Calculated properties

compound & symmetry & system & functional & result & experiment \\
\hline
HfNbCN & P3m1 & - & r2SCAN & lowest optical phonon at the zone centre (negative if imaginary) 161.7 cm⁻¹ & - \\
L12 TiCo$_{3}$ & Pm-3m & spin-paired calculation & r2SCAN & formation energy -0.06 eV/atom & - \\
La$_{2}$MoO$_{6}$ & I-42m & - & r2SCAN+D4 & volume 16.4 Å³/atom & volume 14.85 Å³/atom (diffraction) \\
GeSb$_{2}$Se$_{2}$Te$_{2}$ & R3m & two-dimensional (2D) nanosheet, 1-layer-thick film & rev-vdW-DF2 & cleavage energy 0.42 J/m2 & - \\
CaThAs$_{2}$ & R-3m & - & HSE06 & volume 27.4 Å³/atom & - \\
La2CoCuI & Amm2 & - & r2SCAN & density 6.50 g/cm³; cohesive energy 4.15 eV/atom; states at Fermi level 0.408 per eV per atom & - \\
Sr$_{2}$Mg$_{15}$Hg$_{2}$ & R-3m & - & r2SCAN & formation energy -0.09 eV/atom & - \\
Li$_{2}$ZrTiO$_{4}$ & I-4m2 & - & r2SCAN & formation energy -2.87 eV/atom & - \\
C & Fd-3m & -2% equibiaxial strain in (001) & PET-MAD-S 1.6 (machine-learned potential) & mean lattice thermal conductivity at 300 K 2585 W/(m K); lattice thermal conductivity across the c axis at 300 K 2544 W/(m K); lattice thermal conductivity along the c axis at 300 K 2666 W/(m K); mean lattice thermal conductivity at 300 K with a single isotope of each element 3534 W/(m K) & unstrained C (diamond, Fd-3m): thermal conductivity 2000 W/(m K), thermal conductivity 2000 W/(m K) (type I) \\
PdBeSi & F-43m & - & r2SCAN & width of the clear window above the lowest plasmon 0.00 eV; width of the hyperbolic range of photon energy 0.00 eV; chroma C* 12; lightness L* 96; redness a* -3; yellowness b* 12 & - \\
LiNi$_{3}$ & Imm2 & double counting: fixed, kelvin: 600 & PBEsol+DMFT at 600 K with a fixed double counting & magnetic ions' share of the states at the poorer edge of the gap by DMFT, taken as 0 if there is no gap or a wide band sets it 0.0 % & - \\
CsCdAlSe$_{3}$ & C2 & - & HSE06 & theoretical least direct gap 3.03 eV & - \\
Ga$_{2}$TeSe & R3m & two-dimensional (2D) nanosheet, 2 ML & LDA & cleavage energy 0.17 J/m2 & - \\
RbNaMn2P2 & P4mm & - & r2SCAN & largest atomic moment 3.80 μB; magnetisation 0.00 T; lead of parallel spins over the best other order -497 meV per magnetic atom & - \\
SrPbS2 & P4/mmm & - & HSE06 & theoretical band gap 1.29 eV & - \\
Eu$_{2}$SnS$_{4}$ & Ama2 & - & PBE & net magnetic moment 2.00 μB/atom & - \\
hexagonal Li$_{3}$Sb & P6$_{3}$/mmc & - & PBEsol & lowest optical phonon at the zone centre (negative if imaginary) 54.77 cm⁻¹ & - \\
Rb3Mn6As5 & P4mm & - & r2SCAN+rVV10 & formation energy -0.57 eV/atom & - \\
PbThF$_{6}$ & I4$_{1}$/amd & - & HSE06 & theoretical least direct gap 6.82 eV & - \\
InGaN$_{2}$ & R3m & $\mathrm{Vac_{Ga}}$[0], 28-site supercell, all Δμ = 0 relative to the elemental phases & MACE-MPA-0+D3(BJ) (machine-learned potential) & formation energy 6.56 eV & - \\
Ta$_{2}$Re$_{3}$ & R-3m & - & r2SCAN & volume 15.9 Å³/atom & - \\
WS2: monolayer WS2 with 1 O and 2 H added, and 2 W removed, structure 4e6fdf & - & - & r2SCAN & energy from the start -1.82 eV & - \\
TbCdAs & P-6m2 & - & PBEsol & mean Fermi velocity 0.612 10⁵ m/s; spin polarisation near the Fermi level -90.60 %; largest spin moment on one atom 5.652 μB & - \\
WO3 & P31m & - & r2SCAN & static dielectric constant 25.7 & WO3 (P21/c): static permittivity 300 \\
Hf$_{3}$BN & P2$_{1}$/m & - & r2SCAN & formation energy -1.15 eV/atom & - \\
AlAs & - & [111] axis strained uniaxially by -2% & HSE06@PBE & theoretical band gap 1.92 eV & unstrained AlAs (cubic, F-43m): band gap 2.16 eV (indirect) \\
NaHS & R3m & - & r2SCAN & formation energy -0.81 eV/atom & NaHS (R-3m): formation enthalpy -238.9 kJ/mol (298.15 K) \\
Ga4SeS3 & R3m & - & r2SCAN with spin-orbit coupling & spin splitting at the valence edge in r2SCAN 0.000 meV; Rashba coefficient of the valence edge in r2SCAN 0.01 eV Å; spin splitting at the conduction edge in r2SCAN 0.000 meV; Rashba coefficient of the conduction edge in r2SCAN 0.04 eV Å; valley splitting of the valence edge in r2SCAN 0.000 meV & - \\
B2 IrAl & Pm-3m & P = 2 GPa & AM05 & theoretical band gap 0.00 eV & - \\
HgIO$_{3}$ & P-1 & - & r2SCAN+rVV10 & volume 17.8 Å³/atom & - \\
MnFePdPt$_{5}$ & Amm2 & - & MACE-MPA-0 (machine-learned potential) & volume 15.1 Å³/atom & - \\
AcTe & Fm-3m & - & PBEsol & density 8.19 g/cm³; states at Fermi level 0.63 per eV per atom & - \\